DFT results

trigonal Ru2V4W3 [P-3m1] by DFT-r2SCAN => atomic volume 14.1 Å³ per atom
orthorhombic C3W2Zr [Immm] by PET-OMAD-S (machine-learned potential) => atomic volume 10.9 Å³ per atom
rhombohedral Li2Pt3Sb2 [R3m] by DFT-r2SCAN => atomic volume 17.3 Å³ per atom
monoclinic CaO5Te2 [P21/c] by DFT-HSE06 => atomic volume 17.5 Å³ per atom [experiment: volume 16.87 Å³/atom (293 K, diffraction)]
monoclinic AsBiSe3 [P21/m] by r2SCAN+rVV10 => atomic volume 26.7 Å³ per atom
Cu5GaRuV6O23 [P21] by r2SCAN+U+rVV10 => atomic volume 11.1 Å³ per atom
monoclinic Cu3HfO5 [Cm] by DFT-r2SCAN => atomic volume 11.4 Å³ per atom
triclinic C8H24Cl2AuN4O8 [P-1] by r2SCAN+D3(BJ) => atomic volume 9.0 Å³ per atom
tetragonal ordered Hf2AuAl0.5In0.5 [P4/mmm], 1/1 superlattice by DFT-r2SCAN => atomic volume 19.3 Å³ per atom
rhombohedral Ag3Ca2Ga [R-3m] by PET-OMat-S (machine-learned potential) => atomic volume 22.1 Å³ per atom
orthorhombic AlCuGa2H3NSSe5Zn [Pmn21] by rev-vdW-DF2 => atomic volume 19.2 Å³ per atom
monoclinic N6NbNp3U2 [C2/m] by DFT-r2SCAN => atomic volume 13.9 Å³ per atom
Bi3Se4 [R-3m] by GFN1-xTB (tight binding) (remark: doubtful: it relaxed to a cell whose proportions differ from the given one's by over 8%) => atomic volume 25.8 Å³ per atom [experiment: volume 29.67 Å³/atom (diffraction)]
In2Ga2PNAs2 [Pm] by PET-OMat-S (machine-learned potential) => atomic volume 22.2 Å³ per atom
orthorhombic ordered PtIn0.5Ga0.5 [Pmmn] by DFT-r2SCAN => atomic volume 18.4 Å³ per atom
rhombohedral Ag2BiCl6Rb [R3] by r2SCAN+rVV10 => atomic volume 27.8 Å³ per atom
C15H17NO [P21] by r2SCAN+rVV10 => atomic volume 8.8 Å³ per atom
orthorhombic InOPZn [Pmc21] by MACE-MPA-0 (machine-learned potential) => atomic volume 18.3 Å³ per atom
monoclinic Ir3Se2Te4 [C2/m], under uniaxial strain of +1.5% in the [100] direction by DFT-r2SCAN => atomic volume 22.7 Å³ per atom
hexagonal NiSnZr [P63mc] by DFT-r2SCAN => atomic volume 18.5 Å³ per atom [experiment: NiSnZr (F-43m): volume 19.04 Å³/atom (diffraction)]
monoclinic LiO6OsSc2 [P21/c] by SevenNet-0 (machine-learned potential) => atomic volume 11.0 Å³ per atom
orthorhombic As2MoTi [Pmc21], under uniaxial strain of +1% in the [001] direction by DFT-PBEsol => atomic volume 16.3 Å³ per atom
orthorhombic Be3Hg2S2Te3 [Imm2] by DFT-PBEsol => atomic volume 22.9 Å³ per atom
trigonal SeZn [P3m1], (0001) in-plane biaxial strain of +2% by DFT-r2SCAN => atomic volume 23.4 Å³ per atom [experiment: unstrained SeZn (F-43m): volume 22.76 Å³/atom (diffraction)]
monoclinic C17H16INO2 [P21] by r2SCAN+rVV10 => atomic volume 10.3 Å³ per atom
orthorhombic CdCu2GeS2Se2 [Fmm2] by HISS+SOC => atomic volume 21.4 Å³ per atom
orthorhombic AgMo4RuW2 [Pmmm] by DFT-r2SCAN => atomic volume 15.6 Å³ per atom
Mg4GeSn [R-3m] by DFT-r2SCAN => atomic volume 23.5 Å³ per atom
monoclinic GeMnOSe [P21/c] by DFT-r2SCAN => atomic volume 19.0 Å³ per atom
rhombohedral Ge2S3 [R-3] by optB86b-vdW => atomic volume 24.4 Å³ per atom
rhombohedral Ca3Pd8Pt [R-3m] by DFT-r2SCAN => atomic volume 18.3 Å³ per atom
tetragonal ordered Ba0.5Sr0.5Co2P4 [P4/mmm], at p = 3 GPa by DFT-PBEsol => atomic volume 16.1 Å³ per atom